Computed values

Cu2MgSiSe4 (Pmn21) by DFT-r2SCAN => volume 22 A^3/atom [observed: volume 21.98 Å³/atom (293 K, diffraction)]
β-MnS (F-43m) by r²SCAN+D3 (remark: with HSE06's ε∞) => highest Γ-point phonon frequency including LO-TO splitting 356 cm^-1, ω<sub>LO</sub>(Γ) 356 cm^-1
SrEuI4 (P2/m), 151Eu Mössbauer spectrum by r²SCAN+rVV10 => europium isomer shift referenced to EuF<sub>3</sub> -13.5 mm/s, Eu quadrupole interaction eQV_zz 2.59 mm/s, electric field gradient V<sub>zz</sub> at Eu 2.06 ×10²¹ V/m², EFG asymmetry parameter η at the Eu site 0.02
Sr2Ca6Pd (Fm-3m) by DFT-r2SCAN => strontium 4d density of states at the Fermi energy per eV per strontium atom 0.64, calcium 3d density of states at the Fermi energy per eV per calcium atom 0.35, palladium 4d density of states at the Fermi energy per eV per palladium atom 0.023
K2SrGeCl6 (R3) by r²SCAN+rVV10 => mean Bader effective charge Q<sub>B</sub> of K 0.87 e, mean Bader effective charge Q<sub>B</sub> of Sr 1.61 e, mean Bader effective charge Q<sub>B</sub> of Ge 1.22 e, mean Bader effective charge Q<sub>B</sub> of Cl -0.76 e
Ca3GeO (Pnma) by DFT-r2SCAN => average second-order on-site IFC of Ca atoms 95 N/m, average second-order on-site IFC of Ge atoms 66 N/m, average second-order on-site IFC of O atoms 119 N/m
Ta<sub>2</sub>CAs (P6<sub>3</sub>/mmc) by DFT-r2SCAN => ΔE<sub>f</sub> -0.7 eV/atom
L12 ZrRh3 (Pm-3m) by OFR2 => volume 15 A^3/atom [observed: volume 14.68 Å³/atom (diffraction)]
NbGe<sub>2</sub>(10-10)/LaOF(100) stack by r²SCAN+rVV10 with HSE06 band edges (remark: this method failed a lab check: a barrier's change between two metals on one substrate) => barrier height Φ<sub>Bn</sub> 2.68 eV, barrier height Φ<sub>Bp</sub> 3.71 eV
Ta<sub>2</sub>Ni<sub>3</sub> (P4/nmm) by DFT-r2SCAN => compression modulus 232 GPa
TlAlSi3O8 (P-1) by r²SCAN + spin-orbit coupling => VB spin splitting 0.00 meV, spin-splitting coefficient α<sub>VB</sub> 0.00 eV Å, conduction-band spin splitting 0.00 meV, spin-splitting coefficient α<sub>CB</sub> 0.00 eV Å
Mn<sub>5</sub>B<sub>6</sub> (Cmmm) by r²SCAN + spin-orbit coupling => magnetocrystalline anisotropy constant 0.69 MJ/m³, E<sub>MAE</sub> 0.078 meV per magnetic atom, magnetic anisotropy field H<sub>K</sub> 1.2 T, magnetic hardness parameter κ 0.64, theoretical maximum energy product 423 kJ/m³, spin magnetization μ₀M 1.46 T